Simulation summary

1. Sc4NiCu3 (P4/mmm): DFT (r2SCAN) (remark: metallic, and in good metals electrons carry most of the heat) Wiedemann–Franz estimate of κe at T = 300 K 34 W/mK, ratio of bulk to shear moduli (K/G) 2.32, longitudinal wave speed cL 5.44 km/s, S-wave velocity VS 2.85 km/s, Debye velocity 3.18 km/s, characteristic Debye temperature Θ 372 K, amorphous limit of the lattice thermal conductivity 0.95 W/mK
2. hexagonal Ge2Sb2Te5 (P-3m1), electrons: r2SCAN with spin–orbit coupling (remark: The undoped crystal's own electrons and holes change the coefficient by 10 μV/K or more up to 10¹⁸ per cm³ at 300 K, up to 10¹⁹ at 600 K and up to 10²⁰ at 900 K, and the second set's often at heavier doping and lower temperature too. Those values, of which some even have their sign reversed, hang on the gap, and on giving electrons and holes the same relaxation time. r2SCAN usually makes a gap too narrow. HSE06 gives these bands a gap of 0.25 eV) Seebeck coefficient at 600 K and a carrier concentration of 1e+21 cm⁻³ -96 μV K⁻¹
3. In3Tl4NaBr8 (R-3m): r2SCAN with spin–orbit coupling band gap Eg including spin-orbit coupling (r2SCAN) 1.53 eV
4. CS14 (R-3m): vdW-DF-cx atomic volume 24 Å3/atom [measured: volume = 25.30 Å³/atom (diffraction)]
5. WY6O12 (R-3), niobium atom occupying a tungsten lattice site (Nb_W): r2SCAN with HSE06 band edges number of unpaired spins in charge state +1 0.00, number of unpaired spins in charge state 0 1, number of unpaired spins in charge state -1 0.00
6. gallium monosulfide (R3m): r2SCAN+rVV10 calculated direct band gap 2.21 eV [measured: GaS (hexagonal, P63/mmc): smallest direct gap = 3.05 eV]
7. P-4m2 Si3Ge(112) [diamond structure (110)] on F-43m AlP(110): r2SCAN+rVV10 with dielectric-dependent hybrid r2SCAN band edges (remark: not checked against measurements) valence band offset ΔEv (positive if lower in AlP) 1.55 eV, conduction band offset ΔEc (positive if lower in AlP) -0.20 eV
8. CuIr2Y3 (Pnma): DFT (r2SCAN) D(EF) 0.48 per eV per atom
9. AuMg3 (P63cm): DFT (r2SCAN) E_form -0.4 eV atom⁻¹
10. AlInSb2 (P-4m2): hybrid DFT (HSE06) unit cell dimension a 4.493 angstrom, unit cell dimension c 12.71 angstrom, crystal density 4.987 g/cc, mean nearest-neighbour distance 2.735 angstrom, closest atom–atom distance 2.691 angstrom
11. ZnNi3Ta2 (P63/mmc): DFT (r2SCAN) occupation n_5d per Ta atom 4.2, normalized first moment of the occupied Ta 5d projected density of states about EF -2.46 eV, occupation n_3d per Ni atom 8.8, normalized first moment of the occupied Ni 3d projected density of states about EF -2.39 eV, occupation n_3d per Zn atom 9.9, normalized first moment of the occupied Zn 3d projected density of states about EF -7.49 eV
12. LuS (P-6m2): G₀W₀@r2SCAN hot-electron lifetime at 2 eV (G0W0) 7.5 fs, G₀W₀ IMFP for 2 eV electrons 3.4 nm, G₀W₀ IMFP for 5 eV electrons 0.9 nm, G0W0 hole lifetime at 2 eV 0.8 fs, inelastic scattering length of holes at 2 eV in the G0W0 approximation 0.4 nm
13. Al4Zn3CuY2 (P-4m2): DFT (r2SCAN) occupation n_4d per Y atom 2.4, normalized first moment of the occupied Y 4d projected density of states about EF -2.09 eV, occupation n_3d per Cu atom 9.7, normalized first moment of the occupied Cu 3d projected density of states about EF -3.42 eV, occupation n_3d per Zn atom 9.9, normalized first moment of the occupied Zn 3d projected density of states about EF -7.79 eV
14. diamond-cubic germanium (Fd-3m), hydrogen-oxygen pair (H_i–O_i): DFT (r2SCAN) (remark: at or just beyond a band edge in HSE06) (+1/-1) thermodynamic transition level above the valence band edge 0.56 eV
15. Al8Zn3La3 (Immm): DFT (r2SCAN) unscreened Drude plasma energy 3.49 eV, minimum unscreened ħω_p over polarizations 3.16 eV, lowest plasmon excitation energy 13.50 eV, Q_LSP (−ε′/ε″) at 633 nm 0.10, solar-weighted absorptance of an optically thick sample 36 %, daylight transmittance of a 10 nm film 15 %
16. Y3ScS6 (P21/m): DFT (r2SCAN) second-order elastic constant C11 146 GPa, second-order elastic constant C12 40.9 GPa, second-order elastic constant C13 60.9 GPa, second-order elastic constant C22 141 GPa, second-order elastic constant C23 47.3 GPa, second-order elastic constant C33 140 GPa
17. NiCo6Ti5 (Immm): r2SCAN with spin–orbit coupling m_orb(Ni) for M ∥ b 0.060 μ_B
18. W3FeCeO12 (P-1): r2SCAN+U calculated direct band gap 0.15 eV, calculated band gap with SOC 0.13 eV
19. calcium closo-dodecaborate (C2/c), free carriers (electrons): HSE06 with spin–orbit coupling maximum power factor per unit relaxation time (PF/τ) at 300 K 3.3 ×10¹⁰ W/(m K² s), maximum power factor per unit relaxation time (PF/τ) at 600 K 8.1 ×10¹⁰ W/(m K² s), maximum power factor per unit relaxation time (PF/τ) at 900 K 13 ×10¹⁰ W/(m K² s)
20. iron(II) metasilicate (P21/c): hybrid DFT (HSE06) calculated direct band gap 3.25 eV
21. YInO2 (P63/mmc): DFT (r2SCAN) crystal density 5.876 g/cc, mean nearest-neighbour distance 2.219 angstrom, unit cell dimension a 3.445 angstrom, unit cell dimension c 12.97 angstrom, Y-site bond length averaged over the 2 nearest neighbours 2.212 angstrom
22. SrGe/Si(100) metal-semiconductor junction: r2SCAN with HSE06 band edges n-type Schottky barrier 0.287 eV, p-type Schottky barrier 0.832 eV
23. P6/mmm TiB2(10-11) on F-43m GaSb(110): r2SCAN+rVV10 with HSE06 band edges (remark: this method failed a lab check: a barrier's change between two metals on one substrate) n-type Schottky barrier 0.34 eV, p-type Schottky barrier 0.28 eV
24. hafnium germanate (I41/a): DFT (PBEsol) atomic volume 10 Å3/atom [measured: volume = 10.34 Å³/atom (diffraction)]
25. CaCuF4 (I4/mcm): hybrid DFT (HSE06) (remark: the magnetic order is undecided) max. atomic moment 0.82 μ_B, saturation magnetic polarisation Js 0.00 T, energy change from FM to the most stable non-FM ordering -1 meV per magnetic atom
26. 2H-molybdenum(IV) sulfide (P63/mmc), nitrogen-vacancy pair (N_S–V_S): hybrid DFT (HSE06) E_bind for Fermi energy at the valence band edge (energy cost of separating the pair) 1.25 eV, E_bind for Fermi energy at mid-gap (energy cost of separating the pair) 0.63 eV, E_bind for Fermi energy at the conduction band edge (energy cost of separating the pair) -0.05 eV, E_bind for neutral defects (energy cost of separating the pair) 1.04 eV
27. DyCdGa (P63mc): DFT (r2SCAN) crystal density 8.61 g/cc, energy above the convex hull of competing phases 21 meV per atom, density of states at the Fermi level 0.13 per eV per atom
28. InGeF7 (P21): DFT (r2SCAN) average second-order on-site IFC of In atoms 281 N/m, average second-order on-site IFC of Ge atoms 582 N/m, average second-order on-site IFC of F atoms 158 N/m
29. IrLa2 (P-3m1): r2SCAN+rVV10 layer thickness d (between outermost atomic centres) 2.91 angstrom, layer strain upon isolation from the bulk 0.7 %, center-to-center distance between adjacent layers in the bulk 6.68 angstrom, shortest interlayer contact distance d_min 4.43 angstrom
30. Sc2Ag2Al (Cmmm): DFT (r2SCAN) absorption cross section per particle volume (C_abs/V) for a small sphere immersed in water, 400 to 700 nm 24 μm²/μm³, absorption cross section per particle volume (C_abs/V) for a small sphere immersed in water, 700 to 1350 nm 5.4 μm²/μm³
31. Ir3Co (Imm2): DFT (r2SCAN) ρλ product along the least favorable axis 9.13 ×10⁻¹⁶ Ω m², current spin polarisation P -1 %
32. VNa3K3Cl8 (R-3m): r2SCAN+U+rVV10 saturation magnetic polarisation Js 0.088 T